Zr2InC MAX phase, pH: 7
functional: a Pourbaix diagram (r²SCAN, with tabulated energies of ions and oxides)
driving force to decompose in water at pH 7 and 1.23 V: 6.78 eV per atom
share of its atoms other than O and H that dissolve or leave as gas at pH 7 and 1.23 V: 25 %
volume of the solids with oxygen that it turns into at pH 7 and 1.23 V, over its own: 1.8

NaBa4B3N6 [Im-3m], pH: 7
functional: a Pourbaix diagram (r²SCAN, with tabulated energies of ions and oxides)
driving force to decompose in water at pH 7 and 1.23 V: 3.23 eV per atom
share of its atoms other than O and H that dissolve or leave as gas at pH 7 and 1.23 V: 100 %
volume of the solids with oxygen that it turns into at pH 7 and 1.23 V, over its own: 0.0